Simulation summary

HSE06 hybrid DFT run on Sr2Cu2MgO2Se2 [I4/mmm, no. 139], external pressure of 16 GPa finished: mean atomic volume = 14.5 Å3/atom
DFT-LDA run on MnSeTe, sheet, two layers, parallel, Se over Mn finished: magnetic moment per atom = 0.94 μB/atom
r2SCAN meta-GGA run on AgAuBi [F-43m, no. 216] finished: mean atomic volume = 24.2 Å3/atom
r2SCAN+rVV10 run on FrCuS [Cmcm, no. 63] finished: ΔHf = -0.85 eV per atom
r2SCAN meta-GGA run on TaB2 [I4_1/amd, no. 141] finished: average net Bader charge per Ta atom = 1.57 e, average net Bader charge per B atom = -0.78 e
r2SCAN meta-GGA run on Nb8Os [I4/mmm, no. 139] finished: mass per unit volume = 9.86 g/cm^3, formation energy with respect to competing phases = 12 meV atom⁻¹, cohesive energy = 6.72 eV per atom, N(EF) = 0.93 per eV per atom
r2SCAN+U run on Fe0.5V1.5O3 [C2/c, no. 15], chemically disordered alloy finished: average magnitude of the local V spin moment (atomic spheres) = 1.44 μB, average magnitude of the local Fe spin moment (atomic spheres) = 3.87 μB, average magnitude of the local O spin moment (atomic spheres) = 0.06 μB
r2SCAN+rVV10 run on CrPSeS3 [C2/m, no. 12], temperature: 600 K finished: force from third-order IFCs as % of that from second-order IFCs at classical thermal displacements = 23, Γ_4ph as a percentage of Γ_total for heat-carrying phonons = 9, coherence contribution to lattice thermal conductivity in percent = 3
r2SCAN + SOC run on NaSmTe2 [R-3m, no. 166] (remark: The undoped crystal's own electrons and holes change the coefficient by 10 μV/K or more up to 10¹⁸ per cm³ at 900 K, and the second set's often at heavier doping and lower temperature too. Those values hang on the gap, and on giving electrons and holes the same relaxation time. r2SCAN usually makes a gap too narrow. In the DFT code and without spin-orbit coupling, HSE06 gives these bands a gap of 1.72 eV) finished: undoped electrical conductivity over relaxation time at 600 K = 0.00015 ×10¹⁸ per Ω m s, undoped electrical conductivity over relaxation time at 900 K = 0.010 ×10¹⁸ per Ω m s
r2SCAN+rVV10 run on Bi3P [R3m, no. 160] finished: energy of exfoliation = 35.7 meV/Å^2, per-atom exfoliation energy = 142 meV atom⁻¹, ΔV_vac across the monolayer = 0.41 eV, layer thickness between outermost atomic planes = 5.31 Å, layer strain upon isolation from the bulk = -3.0 %
r2SCAN+D3(BJ) run on SO2 [P2_12_12_1, no. 19], applied [001]–[010] shear of +1.5% (remark: without LO-TO splitting) finished: highest optical phonon frequency at Γ = 1334 cm⁻¹; vs lab value: unstrained SO2 (Aea2): highest zone-centre phonon = 1322 cm⁻¹ (infrared absorption)
r2SCAN with HSE06 band edges run on AgZn2InS4 [I-42m, no. 121], Zn-on-Ag antisite defect (ZnAg), at the chemical potential limit most favorable to the defect finished: defect formation energy of the +1 charge state for EF at the valence band edge = -1.06 eV, defect formation energy of the 0 charge state for EF at the valence band edge = 1.08 eV
r2SCAN+rVV10 run on (O2)Bi2F6 [Cmce, no. 64] finished: energy above hull (E_hull) = 107 meV atom⁻¹, cohesive energy = 3.65 eV per atom, mass per unit volume = 6.20 g/cm^3, formation enthalpy with spin-orbit coupling = -1.934 eV per atom
r2SCAN+rVV10 run on orthorhombic TaNi3 (010) on top of cubic TaN (100) finished: work of separation = 4.58 J/m^2, shortest interfacial contact distance = 1.94 Å, contact potential difference Φ(TaNi3) − Φ(TaN) = 1.62 eV
r2SCAN+rVV10 run on amorphous C56H44 at 2.308 g/cm³ (remark: a learned potential made the glass; the glass is under strong stress) finished: Cahill-Pohl minimum thermal conductivity at 300 K = 2.1 W m⁻¹ K⁻¹, Cahill-Pohl minimum thermal conductivity at high temperature = 5.0 W m⁻¹ K⁻¹, vL = 12.7 km s⁻¹, transverse speed of sound = 7.02 km s⁻¹
DFT (PBEsol) run on CsCl-type RhAl, Bi substituting for Al, 1 in 16 finished: substitution energy E_sub = 4.62 eV